Calculated properties

crystal; space group; system; method; remark; result; expt.
ScTiS; P4/nmm, No. 129; -; SevenNet-0 (machine-learned potential); -; "elastic stiffness coefficient c44 20.22 GPa; νH 0.340"; -
Ge4SiS6 (100) surface; Cc, No. 9; outermost layer GeS, subsurface S, from the bulk band edges; r2SCAN+rVV10; -; surface electron affinity (EA) 3.90 eV; -
Sr3Au4P2; C2/m, No. 12; -; r²SCAN; -; "G 34.0 GPa; Young's modulus of elasticity 87.2 GPa; Poisson's ratio 0.28; ρ 8.58 g cm⁻³; bulk modulus 63.7 GPa; universal anisotropy 0.36"; -
NbW2MoB4; Amm2, No. 38; -; r²SCAN; -; "elastic stiffness constant C11 578 GPa; elastic stiffness constant C12 204 GPa; elastic stiffness constant C13 217 GPa; elastic stiffness constant C22 554 GPa; elastic stiffness constant C23 212 GPa; elastic stiffness constant C33 552 GPa"; -
Pm-3m HoMg(110) on Ia-3 Pr2O3(110); -; -; r2SCAN+rVV10; -; "shortest interfacial contact distance 2.05 Å; interface dipole 2.72 eV"; -
BaAcMnO4; I4mm; -; r2SCAN+U; -; "CIELAB lightness 35; CIE 1976 a* coordinate 4; b* value -8; C*ab 9"; -
BaZnPb6; P4/mmm, No. 123; -; GGA-PBEsol; without LO-TO splitting; ω_max(Γ) 110 1/cm; -
Cs2LiVO4; Cmc21; holes; HSE06 with spin–orbit coupling; The holes are so heavy that they may hop rather than move in bands, which the calculation assumes; "(PF/τ)_max (300 K) 11 ×10¹⁰ W/(m K² s); (PF/τ)_max (600 K) 12 ×10¹⁰ W/(m K² s); (PF/τ)_max (900 K) 11 ×10¹⁰ W/(m K² s)"; -
OsAl2; I4/mmm, No. 139; -; r²SCAN; -; "G 157 GPa; Young's modulus of elasticity 376 GPa"; -
elpasolite Cs2NaYF6; Fm-3m, No. 225; -; GGA-PBEsol; without LO-TO splitting; ω_max(Γ) 469 1/cm; highest zone-centre phonon = 468 cm⁻¹
Sr2Nb5O9(001) on a Si2N2O(010) substrate; -; -; r2SCAN+rVV10; -; "shortest interfacial contact distance 1.64 Å; interface dipole -2.06 eV"; -
V3MoMn4; Pmmm, No. 47; -; r²SCAN; -; "wavelength of the dip in R(λ) 620 nm; reflectance at the dip minimum 47 %"; -